Computed values

orthorhombic InIrMg (No. 70); r²SCAN; average Bader volume per Mg atom: 7.3 Å³; average Bader volume per Ir atom: 29.8 Å³; average Bader volume per In atom: 21.1 Å³
Nb4VB6 (Cmmm); r²SCAN; μ_0M: 0.007 T; spin polarization ratio at the Fermi level: 1 %
tetragonal In8Sr (No. 139); r²SCAN; elastic stiffness C11: 57.8 GPa; elastic stiffness C12: 23.9 GPa; elastic stiffness C13: 35.9 GPa; elastic stiffness C33: 39.4 GPa; elastic stiffness C44: 12.0 GPa; elastic stiffness C66: 1.4 GPa
orthorhombic CdCu2S2SnTe2 (No. 42), electrons; r²SCAN with spin–orbit coupling (remark: The undoped crystal's own electrons and holes change the coefficient by 10 μV/K or more up to 10¹⁸ per cm³ at 300 K, up to 10¹⁹ at 600 K and up to 10²⁰ at 900 K, and the second set's often at heavier doping and lower temperature too. Those values hang on the gap, and on giving electrons and holes the same relaxation time. r2SCAN usually makes a gap too narrow. HSE06 gives these bands a gap of 0.53 eV); absolute Seebeck coefficient S(T = 600 K) at doping level N = 1e+18 cm⁻³: -69 uV/K; absolute Seebeck coefficient S(T = 600 K) at doping level N = 1e+19 cm⁻³: -118 uV/K; absolute Seebeck coefficient S(T = 600 K) at doping level N = 1e+20 cm⁻³: -98 uV/K
Ca2CdN (Cmcm); r²SCAN; elastic shear modulus: 23 GPa; Young's modulus: 59 GPa
Ba3(PO4)2 (R-3m); r²SCAN; bulk/shear modulus ratio: 2.15; longitudinal sound velocity: 4.99 km s⁻¹; transverse acoustic velocity: 2.67 km s⁻¹; mean sound velocity v_m: 2.99 km s⁻¹; Debye temperature θ_D: 363 K; minimal lattice thermal conductivity (k_min): 0.96 W/m·K
tetragonal CuOTl (No. 119); r²SCAN; m*_DOS (electrons): 0.80 m_0; conduction-band effective DOS at 300 K: 1.8e+19 per cm³; splitting between the lowest and second-lowest conduction bands: 0.77 eV; effective mass of holes: 1.9 m_0; hole density-of-states effective mass: 3.8 m_0; effective density of states at the valence band edge at 300 K: 1.9e+20 per cm³
Bi2SnTe4 (R-3m), (10-17) surface, ending in Te over Bi2SnTe2; r²SCAN+rVV10; isotropic surface stress f (tensile positive): -0.1 N/m
bixbyite In2O3; r²SCAN+rVV10; average volume per atom: 13.0 Å^3/atom; vs experimental value: volume 12.94 Å³/atom (diffraction)
rhombohedral N2Sc3 (No. 166); r²SCAN; elastic shear modulus: 58.8 GPa; Young's modulus: 152 GPa; Poisson's ratio (μ): 0.29; crystallographic density D_x: 3.80 g/cm³; incompressibility K: 122 GPa; elastic anisotropy (universal index): 5.1
orthorhombic AlCuF6Rb (No. 62); r²SCAN+U; E above hull: 0.0 meV/atom; crystallographic density D_x: 4.04 g/cm³
tetragonal CuMn2Pt9 (No. 123); r²SCAN; heat of formation: -0.39 eV atom⁻¹
monoclinic Hf2Ni2P4Pd2Zr (No. 6); r²SCAN; DOS(E_F) (with SOC): 0.17 per eV per atom
tetragonal BrCs2F6Na (No. 139); r²SCAN; calculated electronic band gap: 3.27 eV
orthorhombic Co2MnSn3 (No. 65); GGA-PBEsol; lowest optical phonon frequency at Γ (imaginary shown as negative): 86.90 1/cm
β-O8U3; r²SCAN+U shifted to the HSE06 gap; E_onset (direct absorption, α = 1/μm): 2.97 eV; calculated onset energy in excess of the band gap E_g: 0.00 eV; E_onset (direct absorption, α = 10/μm): 4.24 eV; direct-transition absorption coefficient α(589 nm): 0.00 per μm; limiting efficiency of a 0.5-micrometre-thick solar cell based on the direct absorption spectrum: 2.6 %
tetragonal IrNiRhW (No. 119); r²SCAN; average partial charge on tungsten by Bader partitioning: 1.16 e; average partial charge on nickel by Bader partitioning: 0.02 e; average partial charge on rhodium by Bader partitioning: -0.40 e; average partial charge on iridium by Bader partitioning: -0.78 e
monoclinic BaF7Fe2 (No. 14); r²SCAN+U; E above hull: 0.0 meV/atom; crystallographic density D_x: 4.65 g/cm³
Cu2ZnGe0.625Sn0.375S4 (No. 121), random alloy; HSE; calculated bowing constant of the band gap: 0.11 eV
Cu3Ag2Au3 (Immm); r²SCAN; average volume per atom: 15.2 Å^3/atom
triclinic Ag2O7Se2 (No. 2); r²SCAN; elastic shear modulus: 11.2 GPa; Young's modulus: 30.4 GPa; Poisson's ratio (μ): 0.36; crystallographic density D_x: 5.13 g/cm³; incompressibility K: 32.0 GPa; elastic anisotropy (universal index): 1.9
tetragonal Gd2Ni2O5 (No. 123); r²SCAN+U (remark: has imaginary modes; without LO-TO splitting); maximum zone-center phonon frequency (no LO-TO splitting): 710 1/cm
tetragonal Co5MoRhTa (No. 123); GGA-PBEsol; C33: 427.1 GPa; C44: 195.9 GPa; ν_H: 0.267; polycrystalline P-wave velocity: 6.456 km s⁻¹; transverse sound velocity v_t of the polycrystalline aggregate: 3.641 km s⁻¹; elastic Debye temperature θ_D: 529.3 K
monoclinic MoNi4Ru (No. 12); r²SCAN; Ni–Ru nearest-neighbor distance: 2.51 Å; Mo–Ni nearest-neighbor distance: 2.52 Å
tetragonal AuCTaTi2 (No. 123); r²SCAN; μ_0M: 0.15 T; spin polarization ratio at the Fermi level: 61 %
tetragonal GeO7SiY2 (No. 78); GGA-PBEsol; heat of formation: -2.99 eV atom⁻¹
monoclinic CuP2 (No. 14); r²SCAN; net magnetization: 0.00 μB/atom
trigonal As4Ca3Cu2Mn2 (No. 164); r²SCAN; magnitude of e²qQ/h at the Cu site: 49.0 MHz; maximum copper nuclear quadrupole resonance (NQR) frequency: 24.5 MHz
rhombohedral B2MnO6Zr (No. 148); r²SCAN+U; bulk elastic modulus: 146 GPa
RhPdZn2 (P4/mmm); r²SCAN; average Bader volume per Rh atom: 16.3 Å³; average Bader volume per Pd atom: 16.5 Å³; average Bader volume per Zn atom: 10.8 Å³
orthorhombic BaMoN4Sr2 (No. 31); r²SCAN; average ħω_LO: 49 meV
monoclinic CoTeY3 (No. 11); r²SCAN+rVV10; NN Co–Co separation: 2.26 Å; Y–Co nearest-neighbor distance: 2.76 Å; Y–Te nearest-neighbor distance: 3.15 Å